When GaSi3N5 (P-6, hexagonal) is calculated with r²SCAN, the net magnetic moment μ is 0.00 μB per atom.

We ran r2SCAN+U on K3CeNb2O8 (P-3m1, trigonal) and found that its energy above the convex hull is 44 meV/atom and its mass density is 3.66 g/cm³.

When Hf4GaSiC2 (P-6m2, hexagonal) is calculated with r²SCAN, the Hf–C nearest-neighbor distance is 2.26 Å, the Hf–Si nearest-neighbor distance is 2.81 Å and the Hf–Ga nearest-neighbor distance is 2.92 Å.

When S replacing F (S_{F}) in GaAlF6 (R-3, rhombohedral) is calculated with r2SCAN with HSE06 band edges (remark: further charges may be stable), the full width at half maximum of the emission band at 300 K for hole capture at charge -1 is 0.76 eV.

When BaCa2LaIr (P4/mmm, tetragonal) is calculated with r²SCAN, the magnitude of the Ca quadrupole coupling constant is 5.71 MHz, the highest nuclear quadrupole resonance frequency of calcium is 1.22 MHz and the EFG asymmetry parameter η at the La site is 0.00.

When Ti2CrSn4 (C2/c) is calculated with r²SCAN, the mass density is 7.24 g/cm³, the energy above the lowest-energy combination of other phases is 33 meV/atom, the atomisation energy per atom is 3.88 eV/atom and the DOS(EF) is 0.45 per eV per atom.

We ran r²SCAN on h-HoMnO3 and found that its lattice parameter along the a axis is 6.086 Å and its c-axis lattice parameter is 11.415 Å. Experiment gives HoMnO3 (P63cm) a = 6.135, c = 11.418 Å (hexagonal, 298 K, synchrotron powder XRD).

When the (101) surface of BaMg2Ge2 (I4/mmm) (ending in Ba over Mg) is calculated with r²SCAN, the work function is 2.05 eV.